First-principles data

Formula	Space group	Case	Functional	Remark	Result	measured
AgCuGa2Se4	I-4	electrons	HSE06 + SOC	-	(S²σ/τ)_max at T = 300 K 1.3 ×10¹⁰ W/(m K² s); (S²σ/τ)_max at T = 600 K 3.7 ×10¹⁰ W/(m K² s); (S²σ/τ)_max at T = 900 K 6.5 ×10¹⁰ W/(m K² s)	-
perovskite KCuF3	I4/mcm	-	r2SCAN0	-	V/N 13.1 Å³ per atom	volume 13.48 Å³/atom (diffraction)
AgPS	Pnma	-	SevenNet-0 (machine-learned potential)	-	bulk modulus K 36 GPa	-
LaSnBi	Cmcm	-	r2SCAN meta-GGA	-	bulk modulus K 54 GPa	-
GaAl(BO3)2	R-3	electrons	r2SCAN + SOC	-	Seebeck coefficient (1e+18 cm⁻³ doping, 600 K) -612 μV K⁻¹; Seebeck coefficient (1e+19 cm⁻³ doping, 600 K) -414 μV K⁻¹; Seebeck coefficient (1e+20 cm⁻³ doping, 600 K) -222 μV K⁻¹; Seebeck coefficient (1e+21 cm⁻³ doping, 600 K) -69 μV K⁻¹	-
TiRhNiAl	F-43m	-	HSE12s	-	computed energy gap 0.00 eV	-
La2RuIrB2N2	P-4m2	-	r2SCAN meta-GGA	-	real part of the dielectric function at 633 nm 2.0; ε″(633 nm) 11	-
Ni16Si7PoO32	R3m	-	r2SCAN+U	-	density 5.63 g/cm^3; energy above the convex hull of competing phases 77 meV per atom	-
ScFe6Ge6	Cmcm	-	r2SCAN meta-GGA	-	computed energy gap 0.00 eV	-
amorphous Sb24Se76	-	-	r2SCAN+rVV10	-	density 4.839 g/cm^3; average bond distance 2.554 Å; formation energy per atom -0.062 eV/atom	-
Cu(O2)F2	C2/m	-	HSE06 hybrid DFT	-	magnitude of the largest Cu magnetic moment within atomic spheres 0.82 Bohr magnetons; magnitude of the largest O magnetic moment within atomic spheres 0.56 Bohr magnetons	-
η-Ta2N3	Pnma	-	r2SCAN + SOC	The undoped crystal's own electrons and holes change the coefficient by 10 μV/K or more up to 10²¹ per cm³ at 300 K, up to 10²¹ at 600 K and up to 10²¹ at 900 K, and the second set's often at heavier doping and lower temperature too. Those values hang on the overlap, and on giving electrons and holes the same relaxation time. r2SCAN can close a real gap. HSE06 gives these bands no gap	intrinsic Saa(300 K) 0 μV K⁻¹; intrinsic Saa(600 K) -3 μV K⁻¹; intrinsic Saa(900 K) -6 μV K⁻¹; undoped thermopower at 300 K with ∇T along b 5 μV K⁻¹; undoped thermopower at 600 K with ∇T along b 11 μV K⁻¹; undoped thermopower at 900 K with ∇T along b 18 μV K⁻¹	-